Computed values

Calculations on Ti3NbC4 (Pm-3m) with DFT (PBEsol) yield a directionally averaged linear coefficient of thermal expansion (CTE) at 300 K of 5.588 ×10⁻⁶ K⁻¹, a mean Gruneisen parameter ⟨γ⟩ (300 K) of 1.665, a heat capacity Cp at 300 K of 141.60 J/(mol K) and an entropy (298.15 K) of 107.68 J/(mol K).
With DFT-LDA, we obtain for B1 BaSe a directionally averaged linear coefficient of thermal expansion (CTE) at 300 K of 12.68 ×10⁻⁶ K⁻¹, a mean Gruneisen parameter ⟨γ⟩ (300 K) of 1.424, a heat capacity Cp at 300 K of 49.66 J/(mol K) and an entropy (298.15 K) of 89.60 J/(mol K). When it is measured, the standard entropy is 89.6 J/(mol K) (298 K).
Calculations on ZrCo2Si2 (Fmmm) with DFT (PBEsol) yield a directionally averaged linear coefficient of thermal expansion (CTE) at 300 K of 7.346 ×10⁻⁶ K⁻¹, a mean Gruneisen parameter ⟨γ⟩ (300 K) of 1.625, a heat capacity Cp at 300 K of 108.65 J/(mol K) and an entropy (298.15 K) of 111.80 J/(mol K).
With PET-OMAD-S (machine-learned potential), we obtain for rock-salt SrO (Fm-3m) a directionally averaged linear coefficient of thermal expansion (CTE) at 300 K of 12.75 ×10⁻⁶ K⁻¹, a mean Gruneisen parameter ⟨γ⟩ (300 K) of 1.512, a heat capacity Cp at 300 K of 46.00 J/(mol K) and an entropy (298.15 K) of 56.62 J/(mol K). In the lab, it shows a linear thermal expansion coefficient of 13.5 10⁻⁶/K (NaCl type), a Grüneisen parameter of 1.74, a heat capacity of 44.736 J/(mol K) (298 K, from polynomial fit against temperature) and a standard entropy of 54.4 J/(mol K) (298 K).
With DFT (PBEsol), we obtain for IrPd (P4/mmm) a directionally averaged linear coefficient of thermal expansion (CTE) at 300 K of 8.211 ×10⁻⁶ K⁻¹, a mean Gruneisen parameter ⟨γ⟩ (300 K) of 2.517, a heat capacity Cp at 300 K of 50.26 J/(mol K) and an entropy (298.15 K) of 71.34 J/(mol K).
With DFT-LDA, we obtain for sphalerite (ZnS) a directionally averaged linear coefficient of thermal expansion (CTE) at 300 K of 5.839 ×10⁻⁶ K⁻¹, a mean Gruneisen parameter ⟨γ⟩ (300 K) of 0.762, a heat capacity Cp at 300 K of 44.82 J/(mol K) and an entropy (298.15 K) of 57.24 J/(mol K). In the lab, it shows a linear thermal expansion coefficient of 6.2 10⁻⁶/K (zincblende, 300 K), a Grüneisen parameter of -0.14 (zincblende, low-temperature limit, from thermal expansion), a heat capacity of 46 J/(mol K) (sphalerite) and a standard entropy of 57.5 J/(mol K) (sphalerite, 298 K).
Calculations on Nb with DFT (PBEsol) yield a directionally averaged linear coefficient of thermal expansion (CTE) at 300 K of 7.399 ×10⁻⁶ K⁻¹, a mean Gruneisen parameter ⟨γ⟩ (300 K) of 1.725, a heat capacity Cp at 300 K of 25.09 J/(mol K) and an entropy (298.15 K) of 35.60 J/(mol K). When it is measured, the linear thermal expansion coefficient is 7.1 10⁻⁶/K (295 K), the Grüneisen parameter is 1.68 (at normal volume (V/V0 = 1)), the heat capacity is 24.9 J/(mol K) (bcc, 293 K) and the standard entropy is 36.401 J/(mol K) (bcc, 298 K).
Calculations on defect chalcopyrite CdIn2Se4 (I-4) with PET-OMAD-S (machine-learned potential) yield a directionally averaged linear coefficient of thermal expansion (CTE) at 300 K of 10.34 ×10⁻⁶ K⁻¹, a mean Gruneisen parameter ⟨γ⟩ (300 K) of 0.625, a heat capacity Cp at 300 K of 168.91 J/(mol K) and an entropy (298.15 K) of 292.60 J/(mol K).
Calculations on RuOsAl2 (P4/mmm) with DFT (PBEsol) yield a directionally averaged linear coefficient of thermal expansion (CTE) at 300 K of 7.585 ×10⁻⁶ K⁻¹, a mean Gruneisen parameter ⟨γ⟩ (300 K) of 1.918, a heat capacity Cp at 300 K of 91.76 J/(mol K) and an entropy (298.15 K) of 106.32 J/(mol K).
Calculations on B4AsN3 (P-43m) with DFT-LDA yield a directionally averaged linear coefficient of thermal expansion (CTE) at 300 K of 3.589 ×10⁻⁶ K⁻¹, a mean Gruneisen parameter ⟨γ⟩ (300 K) of 1.117, a heat capacity Cp at 300 K of 99.12 J/(mol K) and an entropy (298.15 K) of 57.952 J/(mol K).
Calculations on Cu3InGa2O6 (C2/m) with DFT (PBEsol) yield a directionally averaged linear coefficient of thermal expansion (CTE) at 300 K of 5.848 ×10⁻⁶ K⁻¹, a mean Gruneisen parameter ⟨γ⟩ (300 K) of 0.922, a heat capacity Cp at 300 K of 237.7 J/(mol K) and an entropy (298.15 K) of 266.3 J/(mol K).
With DFT (PBEsol), we obtain for Sc3TiRu4 (Im-3m) a directionally averaged linear coefficient of thermal expansion (CTE) at 300 K of 8.563 ×10⁻⁶ K⁻¹, a mean Gruneisen parameter ⟨γ⟩ (300 K) of 1.766, a heat capacity Cp at 300 K of 191.68 J/(mol K) and an entropy (298.15 K) of 241.04 J/(mol K).
With DFT (PBEsol), we obtain for rutile SnO2 a directionally averaged linear coefficient of thermal expansion (CTE) at 300 K of 3.731 ×10⁻⁶ K⁻¹, a mean Gruneisen parameter ⟨γ⟩ (300 K) of 0.816, a heat capacity Cp at 300 K of 56.61 J/(mol K) and an entropy (298.15 K) of 55.20 J/(mol K). When it is measured, the linear thermal expansion coefficient is 3.76 10⁻⁶/K (295 to 923 K), the Grüneisen parameter is 0.892 (rutile, 298 K, thermodynamic, from measured expansion, bulk modulus and heat capacity), the heat capacity is 52.6 J/(mol K) (cassiterite, 298.15 K) and the standard entropy is 49 J/(mol K) (tetragonal, 298.15 K).
With DFT (PBEsol), we obtain for B2 RhIn a directionally averaged linear coefficient of thermal expansion (CTE) at 300 K of 11.30 ×10⁻⁶ K⁻¹, a mean Gruneisen parameter ⟨γ⟩ (300 K) of 2.382, a heat capacity Cp at 300 K of 49.84 J/(mol K) and an entropy (298.15 K) of 74.48 J/(mol K).
Calculations on tetragonal SrWO4 with DFT (PBEsol) yield a directionally averaged linear coefficient of thermal expansion (CTE) at 300 K of 11.74 ×10⁻⁶ K⁻¹, a mean Gruneisen parameter ⟨γ⟩ (300 K) of 1.136, a heat capacity Cp at 300 K of 116.58 J/(mol K) and an entropy (298.15 K) of 141.78 J/(mol K). In the lab, it shows a linear thermal expansion coefficient of 5.86 10⁻⁶/K (scheelite, in the basal plane, 303 K, X-ray powder diffraction), a heat capacity of 125.5 J/(mol K) (298 K) and a standard entropy of 138 J/(mol K) (tetragonal, 298 K).
With DFT (PBEsol), we obtain for hexagonal TiB2 a directionally averaged linear coefficient of thermal expansion (CTE) at 300 K of 4.648 ×10⁻⁶ K⁻¹, a mean Gruneisen parameter ⟨γ⟩ (300 K) of 1.279, a heat capacity Cp at 300 K of 43.65 J/(mol K) and an entropy (298.15 K) of 26.889 J/(mol K). As measured, it has a linear thermal expansion coefficient of 8 10⁻⁶/K, a heat capacity of 10.58 cal/(mol K) (298 K) and a standard entropy of 28.5 J/(mol K) (hexagonal, 298 K).
With DFT (PBE), we obtain for rock-salt ScN (Fm-3m) a directionally averaged linear coefficient of thermal expansion (CTE) at 300 K of 8.431 ×10⁻⁶ K⁻¹, a mean Gruneisen parameter ⟨γ⟩ (300 K) of 1.831, a heat capacity Cp at 300 K of 38.78 J/(mol K) and an entropy (298.15 K) of 31.24 J/(mol K). Measurements on it find a linear thermal expansion coefficient of 8.4 10⁻⁶/K (face-centred cubic, 293 to 1343 K), a heat capacity of 37 J/(mol K) and a standard entropy of 30 J/(mol K).
Calculations on Ga3BAs4 (P-43m) with PET-OMAD-S (machine-learned potential) yield a directionally averaged linear coefficient of thermal expansion (CTE) at 300 K of 7.881 ×10⁻⁶ K⁻¹, a mean Gruneisen parameter ⟨γ⟩ (300 K) of 0.967, a heat capacity Cp at 300 K of 179.84 J/(mol K) and an entropy (298.15 K) of 239.12 J/(mol K).
Calculations on rock-salt KBr (Fm-3m) with PET-OMAD-S (machine-learned potential) yield a directionally averaged linear coefficient of thermal expansion (CTE) at 300 K of 42.61 ×10⁻⁶ K⁻¹, a mean Gruneisen parameter ⟨γ⟩ (300 K) of 1.645, a heat capacity Cp at 300 K of 52.18 J/(mol K) and an entropy (298.15 K) of 97.82 J/(mol K). Experimentally, KBr (Fm-3m) has a linear thermal expansion coefficient of 42 10⁻⁶/K (cubic, single crystal, temperature range uncertain), a Grüneisen parameter of 1.5 (NaCl structure, from thermal data), a heat capacity of 52.3 J/(mol K) (298 K) and a standard entropy of 96.41 J/(mol K) (B1, 298 K).
With PET-OMAD-S (machine-learned potential), we obtain for KH (Fm-3m) (remark: doubtful) a directionally averaged linear coefficient of thermal expansion (CTE) at 300 K of 45.16 ×10⁻⁶ K⁻¹, a mean Gruneisen parameter ⟨γ⟩ (300 K) of 1.381, a heat capacity Cp at 300 K of 39.62 J/(mol K) and an entropy (298.15 K) of 52.62 J/(mol K). In experiments on it, the linear thermal expansion coefficient is 31.9 10⁻⁶/K (295 to 543 K, in situ synchrotron powder XRD) and the heat capacity is 37.91 J/(mol K) (B1, 298 K).
Calculations on Zr4CN3 (Pm-3m) with DFT (PBEsol) yield a directionally averaged linear coefficient of thermal expansion (CTE) at 300 K of 5.940 ×10⁻⁶ K⁻¹, a mean Gruneisen parameter ⟨γ⟩ (300 K) of 1.738, a heat capacity Cp at 300 K of 157.36 J/(mol K) and an entropy (298.15 K) of 142.48 J/(mol K).
With DFT (PBEsol), we obtain for Zn3CdS4 (P-43m) a directionally averaged linear coefficient of thermal expansion (CTE) at 300 K of 6.046 ×10⁻⁶ K⁻¹, a mean Gruneisen parameter ⟨γ⟩ (300 K) of 0.737, a heat capacity Cp at 300 K of 182.00 J/(mol K) and an entropy (298.15 K) of 248.56 J/(mol K).
Calculations on W with DFT (PBEsol) yield a directionally averaged linear coefficient of thermal expansion (CTE) at 300 K of 4.390 ×10⁻⁶ K⁻¹, a mean Gruneisen parameter ⟨γ⟩ (300 K) of 1.692, a heat capacity Cp at 300 K of 24.18 J/(mol K) and an entropy (298.15 K) of 33.04 J/(mol K). Experiment gives W (Im-3m) a linear thermal expansion coefficient of 4.3 10⁻⁶/K (cubic, 298 K), a Grüneisen parameter of 1.62 (bcc, 298 K, from expansion, compressibility and heat capacity), a heat capacity of 24.6 J/(mol K) (at STP) and a standard entropy of 32.64 J/(mol K) (bcc, 298.15 K).
With PET-OMAD-S (machine-learned potential), we obtain for Sc2NiPdSb2 (P-4m2) a directionally averaged linear coefficient of thermal expansion (CTE) at 300 K of 10.03 ×10⁻⁶ K⁻¹, a mean Gruneisen parameter ⟨γ⟩ (300 K) of 1.579, a heat capacity Cp at 300 K of 143.04 J/(mol K) and an entropy (298.15 K) of 196.02 J/(mol K).
With PET-OMAD-S (machine-learned potential), we obtain for rock-salt PbSe (Fm-3m) a directionally averaged linear coefficient of thermal expansion (CTE) at 300 K of 21.92 ×10⁻⁶ K⁻¹, a mean Gruneisen parameter ⟨γ⟩ (300 K) of 2.185, a heat capacity Cp at 300 K of 51.34 J/(mol K) and an entropy (298.15 K) of 105.36 J/(mol K). In experiments on it, the linear thermal expansion coefficient is 19.5 10⁻⁶/K (rock-salt, 300 K), the Grüneisen parameter is 1.65 (NaCl type), the heat capacity is 50.2 J/(mol K) (cubic, 298 K) and the standard entropy is 102.5 J/(mol K) (clausthalite, 298.15 K).
Calculations on Ti3RuOs2 (P-3m1) with DFT (PBEsol) yield a directionally averaged linear coefficient of thermal expansion (CTE) at 300 K of 5.798 ×10⁻⁶ K⁻¹, a mean Gruneisen parameter ⟨γ⟩ (300 K) of 1.694, a heat capacity Cp at 300 K of 138.12 J/(mol K) and an entropy (298.15 K) of 162.12 J/(mol K).
Calculations on CsCl-type YTl (Pm-3m) with DFT-LDA yield a directionally averaged linear coefficient of thermal expansion (CTE) at 300 K of 15.26 ×10⁻⁶ K⁻¹, a mean Gruneisen parameter ⟨γ⟩ (300 K) of 1.944, a heat capacity Cp at 300 K of 51.14 J/(mol K) and an entropy (298.15 K) of 97.38 J/(mol K).
With PET-OMAD-S (machine-learned potential), we obtain for B2 MgAu (Pm-3m) a directionally averaged linear coefficient of thermal expansion (CTE) at 300 K of 21.19 ×10⁻⁶ K⁻¹, a mean Gruneisen parameter ⟨γ⟩ (300 K) of 2.392, a heat capacity Cp at 300 K of 49.36 J/(mol K) and an entropy (298.15 K) of 80.46 J/(mol K). Experimentally, it has a heat capacity of 49.8 J/(mol K) (290 to 373 K, mean over 17-100 C).
With PET-OMAD-S (machine-learned potential), we obtain for 3C-SiC (under 8 GPa) a directionally averaged linear coefficient of thermal expansion (CTE) at 300 K of 1.892 ×10⁻⁶ K⁻¹, a mean Gruneisen parameter ⟨γ⟩ (300 K) of 0.630, a heat capacity Cp at 300 K of 26.50 J/(mol K) and an entropy (298.15 K) of 16.802 J/(mol K). Experiment gives SiC (cubic, F-43m) at ambient pressure a standard entropy of 16.5 J/(mol K) (298 K). Experiment gives SiC (phase not stated) at ambient pressure a Grüneisen parameter of 0.76 (300 K). Experiment gives SiC (β (3C), F-43m) at ambient pressure a heat capacity of 26.8 J/(mol K) (single crystal). Experiment gives SiC (β, F-43m) at ambient pressure a linear thermal expansion coefficient of 4 10⁻⁶/K (polycrystal, 293 to 1273 K, CVD, theoretically dense).
With DFT (PBEsol), we obtain for Zn2SO (P-4m2) a directionally averaged linear coefficient of thermal expansion (CTE) at 300 K of 6.071 ×10⁻⁶ K⁻¹, a mean Gruneisen parameter ⟨γ⟩ (300 K) of 0.796, a heat capacity Cp at 300 K of 86.84 J/(mol K) and an entropy (298.15 K) of 106.16 J/(mol K).
Calculations on w-BN with DFT (PBEsol) yield a directionally averaged linear coefficient of thermal expansion (CTE) at 300 K of 1.587 ×10⁻⁶ K⁻¹, a mean Gruneisen parameter ⟨γ⟩ (300 K) of 0.798, a heat capacity Cp at 300 K of 16.402 J/(mol K) and an entropy (298.15 K) of 6.770 J/(mol K). In the lab, it shows a linear thermal expansion coefficient of 2.7 10⁻⁶/K (wurtzite (w-BN)) and a heat capacity of 16.45 J/(mol K) (w-BN, wurtzite, 298.15 K, adiabatic calorimetry). In the lab, BN (α, hexagonal, P63/mmc) shows a standard entropy of 15 J/(mol K).
Calculations on rock-salt TiB with PET-OMAD-S (machine-learned potential) yield a directionally averaged linear coefficient of thermal expansion (CTE) at 300 K of 6.656 ×10⁻⁶ K⁻¹, a mean Gruneisen parameter ⟨γ⟩ (300 K) of 1.244, a heat capacity Cp at 300 K of 37.34 J/(mol K) and an entropy (298.15 K) of 31.54 J/(mol K). In the lab, TiB (Pnma) shows a linear thermal expansion coefficient of 8.6 10⁻⁶/K and a standard entropy of 30 J/(mol K) (298 K).